{"compound": "Sn2AuNi9", "space_group": "P4/mmm, no. 123", "system": "at the lattice parameters of Ni9InSn2", "method": "PBEsol+DMFT", "coefficient of the T-linear term in the electronic heat capacity [mJ/(mol K²)]": 74.66}
{"compound": "NiCo3", "space_group": "Pm-3m, no. 221", "system": "under 1.5 GPa", "method": "PBEsol+DMFT", "coefficient of the T-linear term in the electronic heat capacity [mJ/(mol K²)]": 78.64}
{"compound": "(110)-oriented InRh2Mg surface", "space_group": "Fm-3m, no. 225", "system": "4.4-Å-thick slab", "method": "PBEsol+DMFT", "coefficient of the T-linear term in the electronic heat capacity [mJ/(mol K²)]": 7.040}
{"compound": "AuVZr2", "space_group": "P4/mmm, no. 123", "method": "PBEsol+DMFT", "coefficient of the T-linear term in the electronic heat capacity [mJ/(mol K²)]": 19.676}
{"compound": "Ru2Co8In5Ga", "space_group": "I4/mmm", "method": "PBEsol+DMFT", "coefficient of the T-linear term in the electronic heat capacity [mJ/(mol K²)]": 134.27}
{"compound": "Mn3P", "space_group": "Cmcm", "system": "-1.6% uniaxial strain along [010]", "measured": "unstrained Mn3P (I-4): Sommerfeld coefficient 104 mJ/(mol K²)", "method": "PBEsol+DMFT", "coefficient of the T-linear term in the electronic heat capacity [mJ/(mol K²)]": 52.36}
{"compound": "B11 AgTi", "method": "PBEsol+DMFT", "coefficient of the T-linear term in the electronic heat capacity [mJ/(mol K²)]": 1.920}
{"compound": "Rh3Ta", "system": "thin (111)-oriented layer, about 11 Å thick, with zinc in place of the outermost rhodium", "method": "PBEsol+DMFT", "coefficient of the T-linear term in the electronic heat capacity [mJ/(mol K²)]": 5.464}